Computed values

## GaSeS (#1)
r2SCAN and r2SCAN+rVV10 results
remark: signs depend on the cell's orientation
linear electrooptic coefficient r22 (ionic term): -3.09 pm/V
linear electrooptic coefficient r13 (ionic term): 1.26 pm/V
linear electrooptic coefficient r43 (ionic term): -1.33 pm/V
linear electrooptic coefficient r11 (ionic term): 1.61 pm/V
linear electrooptic coefficient r23 (ionic term): 2.27 pm/V
linear electrooptic coefficient r62 (ionic term): -0.91 pm/V

## MgIn12Ga7 (R-3)
r2SCAN results
density of states at the Fermi energy: 0.40 per eV per atom

## AlZnY (#187)
r2SCAN results
average volume per atom: 20.6 A^3/atom

## (010)-oriented ZnBeS2 surface (#8), 5.4 Å slab
HISS results
surface EA: 3.40 eV

## RhCoMo2 (#47)
r2SCAN results
average volume per atom: 13.8 A^3/atom

## nickel orthoborate (Ni3(BO3)2) (#58)
r2SCAN+U results
m*h,∥c: 3.4 m0
m*h,a: 3.7 m0
mh* along b: 9.3 m0

## C36H24N6O8S4Zn2 (#2)
r2SCAN+rVV10 results
me* at 4° from b: 3.4 m0
me* at 5° from the ab-plane normal: 20 m0

## Pt8FeMn2 (#12)
r2SCAN results
shortest Mn–Pt bond length: 2.69 Å
shortest Fe–Pt bond length: 2.71 Å
Pt–Pt nearest-neighbor distance: 2.72 Å

## Cu4O3 (I41/amd)
r2SCAN results
maximum local magnetic moment: 0.57 μ_B
net magnetization: 0.00 T
ferromagnetic stabilization energy relative to the lowest competing magnetic order: -30 meV per magnetic atom
lab value: ordered moment 0.46 μB (single crystal, for Cu, single-crystal neutron diffraction)

## amorphous TiO2, interstitial Au
HSE06 results
remark: this method failed its lab check; a learned potential made the glass
SD of the (+3/+2) level above EV over sites: 0.26 eV
SD of the (+2/+1) level above EV over sites: 0.41 eV
SD of the (+3/+1) level above EV over sites: 0.30 eV

## Rh6VHf (#123)
r2SCAN results
average volume per atom: 14.2 A^3/atom

## rubidium tetrathiotungstate (Rb2WS4) (#12), (100) face, against: water
r2SCAN+rVV10 results
VBM depth below vacuum (semi-local functional): 4.91 eV
E_vac − E_CBM (semilocal DFT): 2.77 eV